C33: calculated and measured

alpha-Tb. Calculations give 87.5 GPa with revTPSS, 85.7 GPa with DFT-LDA and 78.2 GPa with r2SCAN meta-GGA. Measurements give 74.39 GPa (α, close-packed hexagonal, single crystal, 300 K) and 74.4 GPa (single crystal).

CeRhIn5 (P4/mmm). Calculations give 87.4 GPa with BLYP, 136 GPa with r2SCAN+D4 and 148 GPa with DFT-LDA. Experiment gives 141.4 GPa (tetragonal HoCoGa5 type, single crystal, 300 K, resonant ultrasound spectroscopy).

RbH2PO4 (I-42d). Calculations give 70.5 GPa with DFT-LDA. Measurements give 50 GPa (single crystal).

Li2B4O7 (I41cd). Calculations give 42.2 GPa with HSE06 hybrid DFT, 37.9 GPa with DFT (PBEsol) and 44.3 GPa with r2SCAN meta-GGA. In the lab it is 55.4 GPa (tetragonal), 56.8 GPa (tetragonal (4mm), single crystal), 54.2 GPa (single crystal, 298 K) and 54.8 GPa.

alpha-quartz GeO2 (P3121). Calculations give 94.92 GPa with DFT (PBE), 111.4 GPa with r2SCAN meta-GGA and 103 GPa with DFT (PBEsol). Experiment gives 118.8 GPa (single crystal, Brillouin scattering) and 118 GPa (single crystal, Brillouin scattering).

C40 TaSi2. Calculations give 460.9 GPa with DFT (PBE), 488.3 GPa with DFT (PBEsol) and 511.3 GPa with HSE06 hybrid DFT. Experiment gives 467.7 GPa (resonant ultrasound spectroscopy) and 476.7 GPa (at room temperature, by resonant ultrasound spectroscopy).

scheelite-type CaMoO4. Calculations give 120 GPa with HSE06 hybrid DFT, 110 GPa with DFT (PBE) and 126.8 GPa with DFT (PBEsol). Experiment gives 127 GPa (powellite, single crystal, 298 K).

chalcopyrite AgGaS2. Calculations give 79.4 GPa with r2SCAN meta-GGA, 73.8 GPa with DFT (PBE) and 78.3 GPa with HSE06 hybrid DFT. Measurements give 75.8 GPa (chalcopyrite, Brillouin scattering) and 75.1 GPa (chalcopyrite).

hexagonal close-packed Lu. Calculations give 112 GPa with DFT-LDA, 113 GPa with HSE06 hybrid DFT and 90.4 GPa with r2SCAN meta-GGA. In the lab it is 80.9 GPa (295 K, measured values compiled by Hearmon), 80.86 GPa (single crystal, ultrasonic) and 82.47 GPa (hcp, single crystal, 147.4 K).

BN (P63/mmc). Calculations give 36.16 GPa with rVV10. Experiment gives 18.7 GPa (hexagonal, pyrolytic) and 27.6 GPa (hexagonal layered, Brillouin scattering).

dhcp Pr (P63/mmc). Calculations give 61 GPa with r2SCAN meta-GGA. Experiment gives 57.4 GPa (α, double close-packed hexagonal, 300 K).